Calculated properties

PBEsol predicts that v_Cu^0 in Cu1 Ni3 Ti2 in P-3m1 (36-atom supercell, elemental reference states) has a formation enthalpy of 1.8 eV.
HSE06 predicts that Mg2RhAu in Fm-3m (remark: doubtful: it includes the strain energy of another functional's geometry) has a formation energy of -0.6 eV per atom.
r2SCAN+U gives Co1 Hf1 La2 O6 in P21/c an E_hull of 2 meV/atom, a density of 7.65 g/cm³ and a SOC-corrected formation energy of -3.355 eV per atom.
r2SCAN+rVV10 with HSE06 band edges gives the hexagonal ZrB2(11-20)/rhombohedral CaPdF6(01-12) contact (remark: this method failed a lab check: a barrier's change between two metals on one substrate) a Schottky barrier Φn of 0.796 eV and a Schottky barrier Φp of 3.64 eV.
r2SCAN with HSE06 band edges predicts that v_Ga in Ga1 O5 Sc1 Sr2 in Ima2 (in the growth limit that most favours this defect) (remark: further charges may be stable) has an E_form at the VBM (q = +3) of 2.23 eV, an E_form at the VBM (q = +2) of 2.27 eV, an E_form at the VBM (q = +1) of 2.50 eV, an E_form at the VBM (q = 0) of 3.33 eV, an E_form at the VBM (q = -1) of 5.04 eV and an E_form at the VBM (q = -2) of 6.55 eV.
PBEsol gives Ir5 Ni7 in P3m1 a volume per atom of 12 Å3/atom.
r2SCAN predicts that an a-La0.5Sr0.5O0.76N0.33 gate dielectric on 4H-SiC (remark: a learned potential made the glass) has an insulator density of 4.87 g/cm³ and an ε_inf (insulator) of 4.83.
r2SCAN predicts that Ca2 Ir1 O5 Sr1 in Immm has a 5d-projected electron count per Ir site in the occupied bands of 6.7, a barycentre of the filled part of the Ir 5d band referenced to the valence band edge Ev of -3.96 eV, a 2p-projected electron count per O site in the occupied bands of 5.2 and a barycentre of the filled part of the O 2p band referenced to the valence band edge Ev of -3.81 eV.
r2SCAN predicts that interstitial He in wadsleyite (Mg2SiO4) in Imma has a binding energy of a single interstitial He atom of -1.85 eV, a change in cell volume induced by one extra helium atom of 4.3 Å^3 and a change in total cell magnetisation on addition of one helium atom of 0.00 μB.
r2SCAN+rVV10 with HSE06 band edges gives Ga_i in gallium antimonide (in the growth limit that most favours this defect) an E_form at the VBM (q = +1) of 1.32 eV and an E_form at the VBM (q = 0) of 2.19 eV.
r2SCAN+rVV10 predicts that C2H5LiO2 in Pbca has a principal EFG component Vzz at the Li site of -0.183 ×10²¹ V/m², a ηQ(Li) of 0.63, an absolute value of the nuclear quadrupole coupling constant of lithium of 0.177 MHz and a maximum lithium nuclear quadrupole resonance (NQR) frequency of 0.094 MHz.
r2SCAN gives C2 Ge1 Zr3 in P63/mmc a 4d-projected local density of states at the Fermi level per eV per zirconium atom of 0.39, a 4s-projected local density of states at the Fermi level per eV per germanium atom of 0.014, a 4p-projected local density of states at the Fermi level per eV per germanium atom of 0.22 and a 2p-projected local density of states at the Fermi level per eV per carbon atom of 0.064.
HSE06 gives Tl2PbZrS4 in C2/c a theoretical Eg^dir of 2.29 eV, a theoretical Eg (with SOC) of 1.19 eV and a theoretical spin-orbit-corrected direct band-gap energy of 2.18 eV.
HSE06 gives Cr1 Mo1 Te4 in P1 a theoretical E_gap of 0.0 eV.
r2SCAN gives Si(110) covered by CoSi, with segregated In an energy per unit interface area of 1.63 J/m².
r2SCAN gives the (111) surface of Lu2Ti2O7 in C2/m (ending in O over O and Lu, from the bulk band edges) a surface EA of 2.5 eV.
r2SCAN+rVV10 gives As3 Ba2 Ta1 in Cmcm a volume-normalized absorption cross section of a small nanosphere in water (400–700 nm) of 9.4 μm²/μm³ and a volume-normalized absorption cross section of a small nanosphere in water (700–1350 nm) of 3.6 μm²/μm³.
r2SCAN predicts that MgMoN2 in P63/mmc (-4.5% biaxial strain in the (10-10) plane) has a theoretical minimum direct band gap of 1.403 eV.
HSEsol+SOC predicts that Mo1 Nb1 W8 in P-1 has an electronic DOS in a window of about ±0.4 eV centered on the Fermi energy of 0.314 states/eV per atom.
PBEsol gives cobalt ditelluride in Pnnm a volume per atom of 21 Å3/atom. In experiments on it, the volume is 21.60 Å³/atom (diffraction).
r2SCAN predicts that Al1 Mo2 in P-3m1 has an unscreened plasma energy of the conduction electrons of 5.99 eV, an unscreened plasma energy (minimum over polarisation directions) of 5.33 eV, an energy of the lowest plasmon mode of 21.46 eV, a solar-weighted absorptance of an optically thick sample of 42 %, a fraction of daylight transmitted by a 10-nm-thick film of 15 % and a hyperbolic window width of 0.00 eV.
r2SCAN+rVV10 predicts that amorphous SbTeSe (atomic ratio Sb:Te:Se = 15:10:75) (remark: a learned potential made the glass; this method failed its lab check; its conductivities tend to be low) has an Allen-Feldman thermal conductivity at 100 K of 0.134 W m⁻¹ K⁻¹, an Allen-Feldman thermal conductivity at 150 K of 0.140 W m⁻¹ K⁻¹, an Allen-Feldman thermal conductivity at 200 K of 0.142 W m⁻¹ K⁻¹, an Allen-Feldman thermal conductivity at 250 K of 0.143 W m⁻¹ K⁻¹, an Allen-Feldman thermal conductivity at 400 K of 0.145 W m⁻¹ K⁻¹ and an Allen-Feldman thermal conductivity at 500 K of 0.145 W m⁻¹ K⁻¹.
r2SCAN+rVV10 predicts that amorphous In–Sn–Ga–Al–O (17 at.% In, 11.3 at.% Sn, 5.7 at.% Ga, 3.8 at.% Al and 62.3 at.% O) (remark: a learned potential made the glass) has a density of 6.301 g/cm³, a modulus of elasticity of 118 GPa, an average coordination number of the cations of 5.50, a mean bond distance of 2.070 Å and a formation energy relative to the pure elements of -1.93 eV per atom.
HSE06 predicts that the (110) surface of Ti2TaFe in P4/mmm (10.5 Å film) (remark: doubtful: it includes the strain energy of another functional's geometry) has a surface energy σ of 2.5 J/m².
r2SCAN predicts that Sn/Ti site exchange in Heusler Ru2TiSn (charge: 0) has a close anti-site pair energy of 1.32 eV.
r2SCAN predicts that rock-salt tantalum carbide (100) has a r²SCAN adsorption energy of F of -1.666 eV.
r2SCAN gives Co3Ga2Al in P4/mmm a theoretical E_gap of 0.0 eV.
r2SCAN gives Al2 Fe1 Ir2 Mn1 Ti2 in P-4m2 a total magnetic moment per atom of 0.3 μ_B/atom.
HSE06 predicts that F7 O1 V3 in C2221 has a theoretical E_gap of 2.7 eV.
LDA predicts that Zr2FeIr in P4/mmm (spins up-up-down) (remark: doubtful) has an energy relative to the FM-initialized state of 12.59 meV per Fe atom.
r2SCAN predicts that Se8 Ta4 Ti1 in P63/mmc has a principal EFG component Vzz at the Ti site of 4.65 ×10²¹ V/m², a ηQ(Ti) of 0.59, an absolute value of the nuclear quadrupole coupling constant of titanium of 27.8 MHz and a maximum titanium nuclear quadrupole resonance (NQR) frequency of 5.74 MHz.
r2SCAN gives F7 Sr1 Ta1 (10-1) in P21/m (F termination above 2 F, from the bulk band edges) a surface ionization potential of 10.0 eV.